First-principles data

r2SCAN+D4 run on VMoO₅ (space group P4/n, tetragonal) finished: local spin moment on V = 0.61 Bohr magnetons; vs experiment: ordered moment 0.41 μB (for V, 2 K, neutron powder diffraction)
optB88-vdW run on cubic V₃Si finished: local spin moment on V = 0.00 Bohr magnetons
r2SCAN+U run on Magnéli phase V₄O₇ finished: local spin moment on V = 1.43 Bohr magnetons